Calculated properties

According to PBEsol, SiGe (space group #187) has a minimum optical phonon frequency ω_min at the Γ point (imaginary modes negative) of 66.55 1/cm, a mean linear expansion coefficient α at 300 K of 3.861 ×10⁻⁶ K⁻¹, a basal-plane linear expansion coefficient α⊥ at 300 K of 3.646 ×10⁻⁶ K⁻¹, a linear thermal expansion coefficient parallel to the c axis at 300 K of 4.292 ×10⁻⁶ K⁻¹, a Grüneisen γ(300 K) of 0.557 and a Cp at 300 K of 43.18 J/(mol K).
At the PBEsol+DMFT level, hexagonal close-packed ruthenium (Ru) (+1.12% shear strain between [1-100] and [0001]) shows a Sommerfeld coefficient γ of 2.185 mJ/(mol K²). In the lab, unstrained Ru (A3, P63/mmc) shows a Sommerfeld coefficient of 2.8 mJ/(mol K²).
According to PBEsol+DMFT, GaAlFe4Ti2 (space group #51) (2 + 2 superlattice) has a Sommerfeld coefficient γ of 28.320 mJ/(mol K²).
At the r2SCAN+rVV10 level, AmCsSe2 (space group #194) shows an E above hull of 0.0 meV per atom, a cohesive energy of 3.97 eV/atom, a Fermi-level density of states of 0.65 per eV per atom, a bare electronic specific heat coefficient γ of 6.12 mJ/(mol K²), a volumetric mass density of 6.61 g/cm^3 and a spin-orbit-corrected formation energy per atom of -1.803 eV/atom.
According to r2SCAN, Hf8Zn2C3N3 (space group P-3m1) has an E above hull of 91 meV per atom, a cohesive energy of 6.85 eV/atom, a Fermi-level density of states of 0.29 per eV per atom, a bare electronic specific heat coefficient γ of 10.9 mJ/(mol K²), a volumetric mass density of 12.15 g/cm^3 and a spin-orbit-corrected formation energy per atom of -1.163 eV/atom.
According to r2SCAN, LaSi (space group Cmcm) has an E above hull of 0.0 meV per atom, a cohesive energy of 5.11 eV/atom, a Fermi-level density of states of 0.46 per eV per atom, a bare electronic specific heat coefficient γ of 2.18 mJ/(mol K²) and a volumetric mass density of 5.35 g/cm^3. Measurements on LaSi (Pnma) find a Sommerfeld coefficient of 5.34 mJ/(mol K²) (from the low-temperature heat capacity, on a polycrystal). Measurements on LaSi (orthorhombic, Pnma) find a density of 5.386 g/cm³ (X-ray density).
At the r2SCAN+U level, Ni3O8 (space group #148) shows an E above hull of 92 meV per atom, a Fermi-level density of states of 0.32 per eV per atom, a bare electronic specific heat coefficient γ of 8.4 mJ/(mol K²) and a volumetric mass density of 4.88 g/cm^3.
According to r2SCAN, Cu2CdGeSe3S (space group Cm) has a phonon entropy at 50 K of 44.8 J/(mol K), a phonon entropy at 100 K of 115.2 J/(mol K), a phonon entropy at 200 K of 224.0 J/(mol K), a phonon entropy at 298 K of 296.8 J/(mol K), a phonon entropy at 600 K of 432.0 J/(mol K) and a phonon entropy at 1000 K of 532.8 J/(mol K).
At the PBEsol+DMFT level, MoVN2 (space group #25) shows a Sommerfeld coefficient γ of 5.924 mJ/(mol K²).
At the r2SCAN+rVV10 level, ScP2S6 (space group #146) shows a heat capacity Cv at 50 K of 46.8 J/(mol K), a heat capacity Cv at 100 K of 106.2 J/(mol K), a heat capacity Cv at 200 K of 167.4 J/(mol K), a heat capacity Cv at 298 K of 192.6 J/(mol K), a heat capacity Cv at 600 K of 215.1 J/(mol K) and a heat capacity Cv at 1000 K of 221.4 J/(mol K).
At the r2SCAN level, Co8Zr3Y (space group #160) shows an E above hull of 55 meV per atom, a cohesive energy of 5.09 eV/atom, a Fermi-level density of states of 0.57 per eV per atom, a bare electronic specific heat coefficient γ of 16.1 mJ/(mol K²) and a volumetric mass density of 8.09 g/cm^3.
According to r2SCAN, La3Cu4Si4 (space group Immm) has an E above hull of 93 meV per atom, a cohesive energy of 4.75 eV/atom, a Fermi-level density of states of 0.29 per eV per atom, a bare electronic specific heat coefficient γ of 7.5 mJ/(mol K²) and a volumetric mass density of 6.18 g/cm^3.
At the r2SCAN level, hexagonal perovskite Ta4Ba5O15 shows a heat capacity Cv at 50 K of 110 J/(mol K), a heat capacity Cv at 100 K of 250 J/(mol K), a heat capacity Cv at 200 K of 406 J/(mol K), a heat capacity Cv at 298 K of 482 J/(mol K), a heat capacity Cv at 600 K of 562 J/(mol K) and a heat capacity Cv at 1000 K of 586 J/(mol K).
According to PBEsol, RhPtMo6 (space group #200) has a minimum optical phonon frequency ω_min at the Γ point (imaginary modes negative) of 100.1 1/cm, a mean linear expansion coefficient α at 300 K of 6.951 ×10⁻⁶ K⁻¹, a Grüneisen γ(300 K) of 2.238, a Cp at 300 K of 198.00 J/(mol K) and an entropy S at T = 298.15 K of 276.64 J/(mol K).
According to r2SCAN, PaLaBa2O6 (space group #14) has a heat capacity Cv at 50 K of 63 J/(mol K), a heat capacity Cv at 100 K of 128 J/(mol K), a heat capacity Cv at 200 K of 193 J/(mol K), a heat capacity Cv at 298 K of 218 J/(mol K), a heat capacity Cv at 600 K of 240 J/(mol K) and a heat capacity Cv at 1000 K of 246 J/(mol K).
According to r2SCAN, Sc2La2Ge2C (space group #139) has an E above hull of 0.0 meV per atom, a cohesive energy of 5.45 eV/atom, a Fermi-level density of states of 0.09 per eV per atom, a bare electronic specific heat coefficient γ of 1.40 mJ/(mol K²) and a volumetric mass density of 5.39 g/cm^3.
According to r2SCAN, InAu3Sc2 (space group #164) has an E above hull of 53 meV per atom, a cohesive energy of 4.21 eV/atom, a Fermi-level density of states of 0.53 per eV per atom, a bare electronic specific heat coefficient γ of 7.50 mJ/(mol K²), a volumetric mass density of 11.39 g/cm^3 and a spin-orbit-corrected formation energy per atom of -0.777 eV/atom.
At the r2SCAN level, the AgAl phase shows a ΔV/V on formation from the elements of -0.383 %, an enthalpy of formation of -4.62 kJ/mol, a decomposition energy (compound minus competing phases) of -4.6 kJ/mol, an elastic modulus (E) of 103 GPa, a bulk modulus of 102 GPa and an isotropic shear modulus G of 39 GPa.
At the r2SCAN level, half-Heusler TiPdSn (space group F-43m) shows a phonon entropy at 50 K of 8.4 J/(mol K), a phonon entropy at 100 K of 30.9 J/(mol K), a phonon entropy at 200 K of 70.5 J/(mol K), a phonon entropy at 298 K of 97.5 J/(mol K), a phonon entropy at 600 K of 148.2 J/(mol K) and a phonon entropy at 1000 K of 186.0 J/(mol K).
At the r2SCAN level, CoNi2Si (space group #123) shows an E above hull of 69 meV per atom, a cohesive energy of 5.00 eV/atom, a Fermi-level density of states of 0.32 per eV per atom, a bare electronic specific heat coefficient γ of 3.00 mJ/(mol K²) and a volumetric mass density of 8.13 g/cm^3.
According to r2SCAN, Ga2IrLa2 (space group #12) has an E above hull of 52 meV per atom, a cohesive energy of 4.91 eV/atom, a Fermi-level density of states of 0.75 per eV per atom, a bare electronic specific heat coefficient γ of 8.80 mJ/(mol K²), a volumetric mass density of 8.13 g/cm^3 and a spin-orbit-corrected formation energy per atom of -0.766 eV/atom.
According to r2SCAN, Ti2ZrMgC (space group #123) has an E above hull of 88 meV per atom, a cohesive energy of 5.25 eV/atom, a Fermi-level density of states of 0.34 per eV per atom, a bare electronic specific heat coefficient γ of 4.05 mJ/(mol K²) and a volumetric mass density of 4.44 g/cm^3.
According to r2SCAN, Ag2BeGeO4 (space group I-4) has a phonon entropy at 50 K of 27.2 J/(mol K), a phonon entropy at 100 K of 68.0 J/(mol K), a phonon entropy at 200 K of 136.0 J/(mol K), a phonon entropy at 298 K of 190.4 J/(mol K), a phonon entropy at 600 K of 308.0 J/(mol K) and a phonon entropy at 1000 K of 404.0 J/(mol K).
At the r2SCAN level, NiCo2Nb (space group #123) shows an E above hull of 38 meV per atom, a cohesive energy of 5.23 eV/atom, a Fermi-level density of states of 0.30 per eV per atom, a bare electronic specific heat coefficient γ of 2.80 mJ/(mol K²) and a volumetric mass density of 9.42 g/cm^3.